DFT results

Bi3 Ce1 K3 S8 (R-3m, no. 166) / r2SCAN+rVV10 / energy above hull 25 meV/atom / cohesive energy 3.78 eV/atom / density 4.44 g/cm³ / formation energy with spin-orbit coupling -1.083 eV/atom
Ir1 Mn2 Te6 (P-31m, no. 162) / r2SCAN with spin–orbit coupling / magnetic anisotropy constant 1.66 MJ/m³ / magnetic anisotropy energy 1.2 meV per magnetic atom
AlAsSiS (P3m1) / rev-vdW-DF2 / mean electron mass 0.50 electron masses
Be2 F8 Pu1 Tl1 (P-1, no. 2) / r2SCAN+U / energy above hull 67 meV/atom / density 5.84 g/cm³
H6 Na2 Pd1 (Fm-3m, no. 225), uniaxial strain ε = +3% along [001] / r²SCAN / energy relative to the unstrained cell 1.128 meV/atom / uniaxial stress, positive in tension 1.135 GPa
Al1 Ga2 In1 P4 (Pmm2, no. 25) / HSE / calculated band gap 2.2 eV
Mn1 Pt1 (P4/mmm, no. 123), [001] axis strained by +1.6%, remaining dimensions unchanged / HSE (remark: doubtful: the run may have ended in a false, metastable or unconverged electronic or spin state) / density of states within about 0.4 eV of the Fermi level 0.255 states/eV per atom / highest zone-centre vibration of the computed cell 221.8 cm⁻¹ / largest spin moment on one atom 4.433 μB [experiment: unstrained Mn1 Pt1 (P4/mmm): ordered moment = 4.3 μB (powder, for Mn, 295 K, neutron diffraction)]
Ta3 W1 (Immm, no. 71) / r²SCAN / interband ε2 (0.5 eV) 47 / interband ε2 (0.75 eV) 47 / interband ε2 (1 eV) 43 / interband ε2 (1.25 eV) 23 / interband ε2 (1.5 eV) 14 / interband ε2 (2 eV) 15
Co1 O8 S2 Tl1 (C2/m, no. 12) / r2SCAN+U / electron density of states mass 8.4 m_e / effective density of conduction states at 300 K 6.1e+20 per cm³ / distance to the next conduction band of its spin 0.14 eV / hole mass 3.5 m_e / hole density of states mass 4.7 m_e / effective density of valence states at 300 K 2.5e+20 per cm³
ScNbO4 (110) [P2/c]/ZrO2 (110) [Fm-3m] / r2SCAN+rVV10 / work of separation 2.97 J/m² / shortest distance across 2.01 Å / interface dipole 1.06 eV
Mo1 Pt1 Ta2 (P4/mmm, no. 123) / r²SCAN / shear modulus 84.1 GPa / Young's modulus 227 GPa / Poisson ratio 0.35 / density 16.3 g/cm³ / hydrostatic bulk modulus 253 GPa / universal anisotropy index 0.31
CaMgSb (I4/mmm) / PET-OMat-S (machine-learned potential) / elastic constant C44 24.00 GPa / Poisson's ratio (Hill average) 0.223 / longitudinal speed of sound in a polycrystal 4.579 km/s / transverse speed of sound in a polycrystal 2.736 km/s / elastic Debye temperature 300.6 K
Cl4 Cs1 H2 Rb1 (I422, no. 97), under 0.5 GPa pressure / LDA (remark: doubtful) / hole mass (harmonic mean over directions) 1.385 m_e
Ba3In2O5F2 (I4/mmm) / r²SCAN / electron Frohlich coupling 2.68 / electron polaron binding 118 meV / electron polaron mass 0.64 m_e / hole Frohlich coupling 4.62 / hole polaron binding 209 meV / mean longitudinal polar phonon 42 meV
Bi1 S1 Sb1 Te2 (R3m, no. 160), T/K = 300 / r2SCAN+rVV10 / lattice thermal conductivity 1.5 W/(m K) / isotopically pure lattice thermal conductivity 1.5 W/(m K) / lattice thermal conductivity in 100 nm grains 1.1 W/(m K) / lattice thermal diffusivity 1.1 mm²/s / isochoric heat capacity 1.31 MJ/(m³ K) / heat capacity weighted anharmonic linewidth percent of frequency 4.2
Sn1 Te2 Y3 (Immm, no. 71) / r2SCAN+rVV10 / unscreened plasma energy of free electrons 3.77 eV / least unscreened plasma energy over polarisations 3.62 eV / lowest plasmon 15.44 eV / sunlight absorbed by an opaque piece 61 % / daylight through a 10 nm film 40 % / width of hyperbolic range 0.00 eV
Ce1 Ga1 Ni1 (P-62m, no. 189) / r²SCAN / shear modulus 41.8 GPa / Young's modulus 110 GPa / Poisson ratio 0.32 / density 8.29 g/cm³ / hydrostatic bulk modulus 97.1 GPa / universal anisotropy index 0.75
Ir1 O5 Sr2 (Pna2_1, no. 33) / r²SCAN / shear modulus 51 GPa / Young's modulus 131 GPa
CoSn2 (101) [I4/mcm]/BaO2H2 (001) [P2_1/c] / r2SCAN+rVV10 / shortest distance across 2.16 Å / interface dipole 2.15 eV
C4 Hf1 Si2 W1 (P3m1, no. 156) / r²SCAN / lowest optical phonon at the zone centre (negative if imaginary) 59.49 cm⁻¹
CdHgSeTe (R3m), +3% biaxial strain in the (0001) plane, other dimensions held / r²SCAN / energy relative to the unstrained cell 17.37 meV/atom / mean in-plane stress, positive in tension 2.687 GPa
Ge4 K1 Ni4 Sc16 Te16 (P-6m2, no. 187) / r2SCAN+rVV10 / energy of formation -1.2 eV per atom
Ba1 Sn1 Te3 (C2/m, no. 12) / r2SCAN+rVV10 / electrons per atom (filled shells, Ba 5p) 6.0 / band centre from the valence band top (filled shells, Ba 5p) -13.24 eV / electrons per atom (filled shells, Sn 5s) 1.4 / band centre from the valence band top (filled shells, Sn 5s) -7.79 eV / electrons per atom (filled shells, Sn 5p) 2.2 / electrons per atom (filled shells, Te 5s) 1.8
As1 La2 S1 (P4/mmm, no. 123) / r2SCAN+rVV10 / states at the Fermi level per eV per atom of its element (La 5d) 0.54 / states at the Fermi level per eV per atom of its element (La 4f) 0.10 / states at the Fermi level per eV per atom of its element (As 4s) 0.002 / states at the Fermi level per eV per atom of its element (As 4p) 0.084 / states at the Fermi level per eV per atom of its element (S 3p) 0.045
ordered Hg0.5Cd0.5Te (I-42d, no. 122) / HSE06 with spin–orbit coupling / undoped conductivity over relaxation time (300 K) 0.00010 ×10¹⁸ per Ω m s / undoped conductivity over relaxation time (600 K) 0.028 ×10¹⁸ per Ω m s / undoped conductivity over relaxation time (900 K) 0.22 ×10¹⁸ per Ω m s
K2GeF6 (P-3m1), interstitial Ge, in the growth that favours it most / r2SCAN with HSE06 band edges / formation energy with Fermi level at valence band top (charge +2) -5.66 eV / formation energy with Fermi level at valence band top (charge +1) -0.42 eV / formation energy with Fermi level at valence band top (charge 0) 4.31 eV / formation energy with Fermi level at valence band top (charge -1) 11.60 eV / formation energy with Fermi level at valence band top (charge -2) 19.22 eV
Ag1 Br5 Mn1 Tl1 (C2/c, no. 15) / HSE / sizes of the largest moments within atomic spheres (Mn) 4.32 μB / sizes of the largest moments within atomic spheres (Ag) 0.15 μB
C2H12CuN8O8 (C2/c) / r2SCAN+rVV10 / energy above hull 464 meV/atom / cohesive energy 3.84 eV/atom / density 2.09 g/cm³
Al1 Cu1 Se1 Te1 (Cc, no. 9) / GGA-PBEsol / hole mass (harmonic mean over directions) 0.259 m_e / shear modulus (Hill average) 27.47 GPa / Young's modulus (Hill average) 72.21 GPa / Poisson's ratio (Hill average) 0.314 / longitudinal speed of sound in a polycrystal 4.435 km/s / transverse speed of sound in a polycrystal 2.308 km/s
ordered InTe0.5Se0.5 (Fmmm, no. 69) / optB88-vdW (remark: doubtful: it includes the strain energy of another functional's geometry) / energy of formation -0.4 eV per atom
Mg4 Mn1 Se1 Te4(110) surface (I-4, no. 82), terminated by half a layer of Te over Mg, from the bulk band edges / r2SCAN+rVV10 / surface ionization energy 6.2 eV
Ta5Mo4Co, (110) film, about 9 Å thick, with Ni for the outermost Co / GGA-PBEsol / work function 4.7 eV